Simulation summary

Q: What does r2SCAN, averaged at 300 K give for SrSnS2 (space group Pm)?
A: The mean hole mass is 0.25 mₑ.

Task: estimate the r2SCAN+rVV10 result for NaCu4As2 (space group R-3m).
Answer: magnetic moment 0.00 μB/atom

Q: What does PW91 give for zincblende CdTe ((001) biaxial strain, ε = +2.4%)?
A: The hole mass (harmonic mean over directions) is 0.130 m_e.
Measurements on unstrained CdTe (F-43m) find a hole mass of 0.63 m_e.

Task: estimate the HSEsol result for CsTlGe2Br6 (space group R3m).
Answer: computed least direct gap 1.43 eV and density 4.61 g/cm³

Q: What does DFT-r2SCAN give for NaCa4GaO6 (space group C2/m)?
A: The magnetic moment is 0.00 μB/atom.

Q: What does r2SCAN, an upper bound give for TaVO5 (space group Pnma)?
A: The depth of the polar well is 0.0 meV per atom and the barrier to reversing the polarisation is 0.0 meV per atom.

Q: What does DFT-r2SCAN give for TiAlGe (space group I4_1/amd)?
A: The density is 5.11 g/cm³, the cohesive energy is 4.38 eV/atom and the states at Fermi level is 0.59 per eV per atom.

Task: estimate the r2SCAN+rVV10 result for LaCu12Be (space group Fm-3c).
Answer: density 8.30 g/cm³, energy above competing phases -12 meV/atom, cohesive energy 4.22 eV/atom and states at Fermi level 0.35 per eV per atom

Q: What does PET-OMat-S (machine-learned potential) give for B2 MgAg (space group Pm-3m)?
A: The volume is 18.5 Å³/atom.
In the lab, it shows a volume of 17.64 Å³/atom (diffraction).

Task: estimate the SevenNet-0 (machine-learned potential) result for AgCuCl2 (space group P3m1).
Answer: volume 23.0 Å³/atom

Task: estimate the DFT-r2SCAN result for CaPt3 (space group Pm-3m).
Answer: formation energy -0.63 eV/atom

Q: What does SCAN give for KS3Br (space group R3m)?
A: The hole mass (harmonic mean over directions) is 2.998 m_e.